DFT (PBEsol) gives ScTe in P63/mmc a mean atomic volume of 24.4 A^3/atom. In the lab, ScTe (P63/mmc) shows a volume of 24.71 Å³/atom (293 K, diffraction).

PET-OMat-S (machine-learned potential) predicts that orthorhombic Co2 Ta1 in Cmcm has a mean atomic volume of 12.8 A^3/atom. Experimentally, Co2 Ta1 (Fd-3m) has a volume of 12.59 Å³/atom (diffraction).

DFT (r2SCAN) predicts that tetragonal Bi1 O8 Pa2 Tl1 in I$\bar{4}$ has a mean atomic volume of 13.6 A^3/atom.

DFT (r2SCAN) gives Sr2MgIrO6 in Fm-3m a mean atomic volume of 12.2 A^3/atom.

DFT (r2SCAN) predicts that RhCu7 in Fm-3m (+2% biaxial strain in the (001) plane) has a mean atomic volume of 11.9 A^3/atom.

DFT (r2SCAN) gives monoclinic Ag1 O8 Ru2 Sr1 in C2/m a mean atomic volume of 16.4 A^3/atom.

r2SCAN+D3(BJ)-ATM predicts that rhombohedral Li2 O6 Te1 Ti1 in R3 has a mean atomic volume of 10.5 A^3/atom.

DFT (r2SCAN) predicts that orthorhombic Fe1 Pt3 V2 in Cmmm has a mean atomic volume of 14.2 A^3/atom.

DFT (r2SCAN) gives Ba2WPN5 in P21/m a mean atomic volume of 18.4 A^3/atom.

r2SCAN+rVV10 predicts that C26H36N4O6 in P-1 has a mean atomic volume of 8.3 A^3/atom.

DFT (r2SCAN) predicts that VAu4 in I4/mmm (-3% biaxial strain in the (001) plane) has a mean atomic volume of 16.4 A^3/atom.

DFT (r2SCAN) gives trigonal Bi2 Li3 Sc1 in P$\bar{3}$m1 a mean atomic volume of 21.1 A^3/atom.

DFT (PBEsol) predicts that hexagonal Ag1 Al3 Cu1 Sc1 in P6$_3$/mmc has a mean atomic volume of 16.6 A^3/atom.

MACE-MPA-0 (machine-learned potential) predicts that tetragonal Ca1 O9 Ta7 in P4/mmm has a mean atomic volume of 12.9 A^3/atom.

DFT (r2SCAN) predicts that monoclinic titanium(III) sulfide in P2$_1$/m has a mean atomic volume of 17.9 A^3/atom.

DFT (r2SCAN) predicts that M'-dysprosium tantalate has a mean atomic volume of 12.2 A^3/atom. As measured, it has a volume of 12.36 Å³/atom (diffraction).

r2SCAN+U predicts that monoclinic Ni1 O5 Sr3 in C2/c has a mean atomic volume of 13.8 A^3/atom.

r2SCAN+U predicts that monoclinic Ca1 Cr1 O5 P1 in C2/c has a mean atomic volume of 11.2 A^3/atom.

MACE-MPA-0+D3(BJ) (machine-learned potential) predicts that orthorhombic Cl2 O2 Se1 in Fdd2 (at 2 GPa) has a mean atomic volume of 20.5 A^3/atom.

r2SCAN+U predicts that tetragonal chromium tetrafluoride in I4$_1$md has a mean atomic volume of 11.9 A^3/atom. Experimentally, CrF4 (C2/c) has a volume of 12.42 Å³/atom (diffraction).

rev-vdW-DF2 gives orthorhombic B2 Ga1 N2 Sb1 in Fmm2 (remark: doubtful: it relaxed to a cell whose proportions differ from the given one's by over 8%) a mean atomic volume of 14.7 A^3/atom.

mBEEF predicts that cubic Ag7 Pb1 in Fm$\bar{3}$m has a mean atomic volume of 18.7 A^3/atom.

optB88-vdW gives tetragonal zinc indium telluride in I$\bar{4}$ a mean atomic volume of 34.4 A^3/atom.

DFT (r2SCAN) gives tetragonal Cd1 Ge1 In2 N4 in I$\bar{4}$2m a mean atomic volume of 14.3 A^3/atom.

r2SCAN+rVV10 gives monoclinic Bi2 Cl1 In1 S4 in C2/m a mean atomic volume of 23.2 A^3/atom.

r2SCAN+U gives BaPuTi2O6 in P4/mmm a mean atomic volume of 12.4 A^3/atom.

HSE06+D3 predicts that orthorhombic laughing gas in Pnma has a mean atomic volume of 16.1 A^3/atom.

DFT (r2SCAN) gives rhombohedral La4 Ru2 Zn1 in R$\bar{3}$m a mean atomic volume of 27.6 A^3/atom.

DFT (r2SCAN) gives tetragonal Ga1 Mg1 Sr1 Zn2 in I4mm a mean atomic volume of 22.2 A^3/atom.

DFT (r2SCAN) predicts that tetragonal Cu2 Ga1 Si1 Y1 in I4mm has a mean atomic volume of 16.2 A^3/atom.

DFT (PBEsol) predicts that tetragonal Ba3 O6 Ti2 in I4/mmm has a mean atomic volume of 15.3 A^3/atom.

DFT (r2SCAN) gives hexagonal Au3 Cu3 Zn1 in P6$_3$/m a mean atomic volume of 14.5 A^3/atom.